First-principles data

Compound; Space group; Case; Theory; Remark; Result; experiment
periclase (magnesium monoxide); -; Mg-site Li (Li_Mg); r2SCAN, against HSE06's band edges; -; "acceptor ionisation energy (EA − EV) 1.26 eV; energy separation between the deepest defect level and the nearest band edge 1.26 eV"; -
TlIn4I5; Immm; neutral native In interstitial (In_i), 30-atom cell, from the pure elements; r2SCAN+rVV10; doubtful: the cells may differ in a second way, such as a distortion that only some of them made, so their differences needn't come from the stated change; ΔEf 0.84 eV; -
Ag5ScF8; C2; -; r2SCAN; -; magnetic moment per atom 0.00 μB/atom; -
HfWMo2Si8; Cmmm; -; BLYP; -; average DOS within approximately ±0.4 eV of the Fermi level 0.225 states/eV per atom; -
NaIBr4; C2/c; -; r2SCAN+rVV10; -; "modulus of the iodine nuclear quadrupole coupling e²Qq/h 2642 MHz; highest-frequency I NQR line 793 MHz"; -
Li2ZrTeO6; R3; -; r2SCAN; -; static dielectric constant 19.7; -
C14H6F8Si; C2/c; -; HSE06; -; theoretical Eg 3.73 eV; -
ZnSb2F8; C2/m; hole transport; r2SCAN+SOC; -; "maximum power factor divided by relaxation time at 300 K 25 ×10¹⁰ W/(m K² s); maximum power factor divided by relaxation time at 600 K 36 ×10¹⁰ W/(m K² s); maximum power factor divided by relaxation time at 900 K 40 ×10¹⁰ W/(m K² s)"; -
NbMo; Pm-3m; -; PBEsol+DMFT; -; "long-time d-shell moment in the paramagnet (maximum over sites) 0.022 μB; largest unscreened (instantaneous) d-shell local moment 1.750 μB; quasiparticle mass enhancement factor m*/mb 1.093"; -
Sn2Si3C4Ge; R3m; at 3 GPa; PET-OMAD-S (machine-learned potential); -; cell volume per atom 14.1 A^3/atom; -
tungstia; P2_1/c; -; r2SCAN shifted to the HSE06 gap; -; "threshold energy for direct absorption of 1 per micrometer 3.77 eV; theoretical onset–gap separation (E_onset − E_gap) 0.90 eV; threshold energy for direct absorption of 10 per micrometer 4.05 eV; α_direct at λ = 589 nm 0.00 per μm; ideal solar cell efficiency for a 0.5 μm thick absorber with direct absorption only 0.8 %"; -
tetragonal tin(IV) fluoride (001) with a tetragonal NbPd3 (001) overlayer; -; -; r2SCAN+rVV10; this method failed a lab check: work of separation; work of separation 1.53 J/m^2; -
C26H18Br4CuN4O2; P-1; -; r2SCAN+rVV10 shifted to the HSE06 gap; -; "refractive index extrapolated to infinite wavelength 1.94; high-frequency dielectric constant ε∞ 3.76; index of refraction at 589 nm 2.04; birefringence in the long-wavelength limit 0.599; double refraction for 589 nm light 0.720; threshold energy for direct absorption of 1 per micrometer 1.84 eV"; -
Ca3MgCu3; Cmcm; -; r2SCAN; -; "width of the photon-energy range with hyperbolic dispersion 0.00 eV; average interband contribution to Im(ε) in the 800–2500 nm range 35"; -
C5H6O4S3; C2/c; -; r2SCAN+rVV10; -; "energy above the convex hull 157 meV atom⁻¹; cohesive energy Ec 4.56 eV/atom; crystallographic density Dx 1.86 g cm⁻³"; -
K4AuICl2; P2/m; -; rev-vdW-DF2; -; cell volume per atom 35.7 A^3/atom; -
Hf2TiO6; Pbcn; -; HSE06; -; "theoretical Eg (direct) 5.15 eV; theoretical E_gap with SO coupling 5.12 eV"; -
Heusler MnCo2Sb; Fm-3m; -; optB86b-vdW; -; theoretical Eg 0.00 eV; -
HgCdTe2; Pmn21; (010) surface, ending in CdTe over CdTe, from the bulk band edges; HSE06; -; conduction band minimum below the vacuum level 4.81 eV; -
MoSi2-type FeAl2; -; double counting: fixed, bands: pbesol, kelvin: 600; PBEsol+DMFT at 600 K with a fixed double counting, paramagnetic; -; "PM-state E_gap (DMFT) 0.0 eV; long-time local moment from DMFT 0.11 μB; max. local √⟨m_z²⟩ (DMFT) 1.61 μB"; -
crystalline tantalum nitride/a-HfSiO4; -; -; r2SCAN; "a learned potential made the glass; this method failed its lab check"; effective work function of the metal on the dielectric 4.915 eV; -
P4/mmm TaRu(101) on P212121 Ag2GeO3(011); -; -; r2SCAN+rVV10; -; "minimum interfacial distance 1.89 Å; interface dipole (ID) -0.25 eV"; -
AgIn2SbTe2; I-4m2; at 300 K; r2SCAN+rVV10; -; "frequency at which the normalised accumulated lattice thermal conductivity for 100 nm crystallites reaches 50% 37 cm-1; frequency at which the normalised accumulated lattice thermal conductivity for 100 nm crystallites reaches 90% 80 cm-1"; -
LaOs2Cd2C; P4/mmm; -; r2SCAN; -; "crystallographic density Dx 11.62 g cm⁻³; average nearest-neighbor distance 2.454 Å; lattice parameter a 4.170 Å; unit-cell edge length c 6.217 Å; average of the 5 shortest interatomic distances from the Cd site 2.723 Å"; -
BaPt2As2; C2/m; -; r2SCAN; -; DOS at the Fermi level (SOC included) 0.54 per eV per atom; -
Na3Rh2VSe6; C2/m; -; r2SCAN shifted to the HSE06 gap; -; "refractive index extrapolated to infinite wavelength 3.03; high-frequency dielectric constant ε∞ 9.15; index of refraction at 589 nm 3.08; birefringence in the long-wavelength limit 0.536; double refraction for 589 nm light 0.132; threshold energy for direct absorption of 1 per micrometer 1.67 eV"; -
K3Mg2NpS6; C2/m; -; r2SCAN; -; "energy above the convex hull 47 meV atom⁻¹; cohesive energy Ec 3.93 eV/atom; crystallographic density Dx 3.46 g cm⁻³; ΔEf with SOC -1.604 eV/atom"; -
monoclinic hafnium(IV) oxide; P2_1/c; -; r2SCAN; -; cell volume per atom 11.5 A^3/atom; volume 11.53 Å³/atom (diffraction)
plattnerite (plumbic oxide); -; -; r2SCAN+SOC; The undoped crystal's own electrons and holes change the coefficient by 10 μV/K or more up to 10²⁰ per cm³ at 300 K, up to 10²¹ at 600 K and up to 10²¹ at 900 K, and the second set's often at heavier doping and lower temperature too. Those values, of which some even have their sign reversed, hang on the overlap, and on giving electrons and holes the same relaxation time. r2SCAN can close a real gap. HSE06 gives these bands a gap of 0.07 eV; "Seebeck coefficient α at 300 K without doping -25 μV/K; Seebeck coefficient α at 600 K without doping -22 μV/K; Seebeck coefficient α at 900 K without doping -20 μV/K"; -
rhombohedral double perovskite lanthanum nickel manganese oxide; -; -; r2SCAN+U; -; "Curie transition temperature 258 K; T_ord (mean field) 381 K; ΘCW 355 K; bandwidth of spin-wave excitations 179 meV; quadratic spin-wave dispersion coefficient 152 meV Å²; exchange stiffness 2.6 pJ/m"; "La2NiMnO6 (B-site ordered perovskite): Curie temperature 280 K; LaMn0.5Ni0.5O3 (alloy, orthorhombic, Pnma): Curie-Weiss temperature 300 K"
cadmium zirconate; Pnma; -; r2SCAN; -; electron effective mass m* 0.37 mₑ; -
bcc sodium (100)/tetragonal barium tungstate (001) Schottky contact; -; -; r2SCAN+rVV10 with HSE06 band edges; this method failed a lab check: a barrier's change between two metals on one substrate; "Schottky barrier to the conduction band 0.441 eV; Schottky barrier to the valence band 5.77 eV"; -